Simulation summary

Crystal	Symmetry	System	Theory	V/N [A^3/atom]	experiment
Ag	Im-3m	-	LDA	16.2	Ag (Fm-3m): volume = 16.87 Å³/atom (diffraction)
half-Heusler ZrCoSb	F-43m	-	r²SCAN	18.6	-
RbMn2Sb2	I4/mmm	-	r²SCAN	28.6	-
NaCaP	P4/nmm	-	PBE	28.6	-
Ba2ZnWO6	Fm-3m	at a pressure of 8 GPa	PBEsol	12.6	Ba2ZnWO6 (Fm-3m) at ambient pressure: volume = 13.37 Å³/atom (diffraction)
Ni3B	Pnma	at a pressure of 3 GPa	PET-OMat-S (machine-learned potential)	9.3	Ni3B (Pnma) at ambient pressure: volume = 9.48 Å³/atom (293 K, diffraction)
Zr2CN	P-6m2	-	SevenNet-l3i5 (machine-learned potential)	12.9	-
rock-salt NbC	Fm-3m	at a pressure of 3 GPa	RPBE	11.3	NbC (Fm-3m) at ambient pressure: volume = 11.16 Å³/atom (diffraction)
TbGaI	P-3m1	-	vdW-DF3-opt2	28.4	-
Tl2SiF6	Fm-3m	-	PBE	18.1	-
Na2IrC	P-3m1	-	r2SCAN+rVV10	18.1	-
body-centered cubic Li	-	-	PET-OMAD-S (machine-learned potential)	20.2	volume = 21.61 Å³/atom (293 K, diffraction)
BaFeF4	Cmc21	-	PBE	15.8	volume = 15.33 Å³/atom (diffraction)
NaZrS2	P63/mmc	-	PBE	20.2	-
KLiClI	R3m	-	PBE+D3	29.6	-
breithauptite (NiSb)	P63/mmc	-	r²SCAN	17.1	volume = 17.22 Å³/atom (diffraction)